r²SCAN gives Sc10Mn3Co8Ga3 (space group R-3m) a mass density of 5.78 g cm⁻³, a decomposition energy (negative if stable) of 182 meV per atom, an atomisation energy per atom of 4.22 eV/atom and a density of states at the Fermi level of 0.44 per eV per atom. r²SCAN predicts that PrMgPt (space group P-62m) has a mass density of 8.69 g cm⁻³, a decomposition energy (negative if stable) of -46 meV per atom and a density of states at the Fermi level of 0.78 per eV per atom. HSE06 predicts that CuC4N3 (space group Ima2) has a computed electronic band gap of 4.01 eV. r2SCAN+U predicts that SrFeAlO4 (space group P6_3) has a mass density of 3.77 g cm⁻³ and a decomposition energy (negative if stable) of 102 meV per atom. GFN1-xTB (tight binding) predicts that a neutral Se vacancy (V_Se) (site 2 of 4) in NbW3Se8 (space group Pmm2) (24-site supercell) has an electronic density of states near the Fermi level (within about 0.4 eV) of 0.200 states/eV per atom. r²SCAN predicts that MnPdAu (space group Imm2) has a mass density of 12.59 g cm⁻³, a decomposition energy (negative if stable) of 21 meV per atom, an atomisation energy per atom of 3.97 eV/atom and a density of states at the Fermi level of 0.31 per eV per atom. r2SCAN+rVV10 predicts that KSn(SO4)F (space group P-1) has a computed smallest direct band-gap energy Eg,dir of 4.28 eV. PBEsol on HSE06 bands + SOC gives GaAlN2 (space group P4/mmm) (under uniaxial strain of +0.75% in the [110] direction) a μn (directional avg., T = 300 K) of 958.0 cm²/(V s), an electron mobility μe in the loading direction at T = 300 K of 846.2 cm²/(V s) and an average μe perpendicular to the stress direction at T = 300 K of 1014 cm²/(V s). Experimentally, Al0.5Ga0.5N (alloy, P63mc) has an electron mobility of 74 cm²/(V s) (film, 4.4e+18 carriers per cm³, n-type, Si-In co-doped). PBEsol gives MgAu2 (space group Fd-3m) an E_form of -0.32 eV/atom. HSE06@PBE gives Li6MgF8 (space group Fm-3m) ((110)-plane biaxial strain: +2%, cell clamped out of plane) a computed electronic band gap of 10.42 eV. r²SCAN gives alpha-lithium aluminate ((11-20) plane strained biaxially by +0.8%) (remark: doubtful) a hole effective mass (harmonic mean over directions) of 1.719 m₀. PBE0+D3(BJ)-ATM gives ZrPtSi (space group Pnma) ((001)-plane biaxial strain: +3%, cell clamped out of plane) a computed electronic band gap of 0.00 eV. HSE06 predicts that Na2SiO3 (sodium metasilicate) (space group Cmc2_1) has a computed smallest direct band-gap energy Eg,dir of 5.99 eV, a mass density of 2.62 g cm⁻³ and a decomposition energy (negative if stable) of -54 meV per atom. Experimentally, it has a density of 2.614 g/cm³. r²SCAN predicts that CaNi4CuSi3 (space group Cmcm) has a mass density of 5.65 g cm⁻³, a decomposition energy (negative if stable) of 11 meV per atom, an atomisation energy per atom of 4.82 eV/atom and a density of states at the Fermi level of 0.42 per eV per atom. r²SCAN predicts that Pt2BeGa2Si (space group R3m) has an E_form of -0.55 eV/atom. r2SCAN with spin-orbit coupling predicts that TlPb3Se3F (space group P3m1) has a spin splitting at the top of the valence band with the r2SCAN meta-GGA of 120 meV, a r2SCAN Rashba coefficient αR at the valence band maximum of 1.61 eV Å, a fraction of the valence-band-edge spin texture along a single axis (r2SCAN) of 50 %, a r2SCAN spin splitting at the conduction band minimum of 178 meV and a Rashba coupling strength αR at the bottom of the conduction band in r2SCAN of 2.36 eV Å. r²SCAN gives Eu4Pd7Ge6 (space group Im-3m) a volume of 19.5 Å3/atom. phonons alone in r2SCAN, at 300 K predicts that D022 tantalum trialuminide (space group I4/mmm) has an electron mean free path λ (300 K) of 34.9 nm. LDA predicts that B2 ScZn has an electronic density of states near the Fermi level (within about 0.2 eV) of 0.995 states/eV per atom and a mean Fermi velocity ⟨vF⟩ of 3.195 10⁵ m/s. r2SCAN+rVV10 predicts that NaFe4S4 (space group P1) has a volume of 19.5 Å3/atom. r2SCAN0 gives 2H-silver indium oxide (space group P6_3/mmc) a computed lowest direct bandgap of 3.649 eV. When AgInO2 (3-layer polytype, R-3m) is measured, the smallest direct gap is 3.0 eV (powder, diffuse reflectance). PBE predicts that Sr3Sn5 (space group Cmcm) has an E_form of -0.57 eV/atom. r²SCAN gives rhombohedral sodium hexafluoroarsenate (space group R-3) an optical permittivity ε_opt of 1.85, a minimum optical phonon frequency at q = 0 of 84 cm⁻¹ and a top of the phonon spectrum at Γ with the LO–TO correction applied of 745 cm⁻¹. r2SCAN+U gives MgVO3 (space group Cmcm) an energy of antiparallel relative to parallel spins with identical cell and atomic positions of -0.4 meV per magnetic atom, a Δ(E_AFM − EFM) per +1% volumetric strain of 0.03 meV per magnetic atom, a ratio of local moment magnitudes in the ferromagnetic state to those in the antiferromagnetic state of 1.00 and a relative volume excess of the ferromagnetic state over the antiparallel spin state of 0.01 %.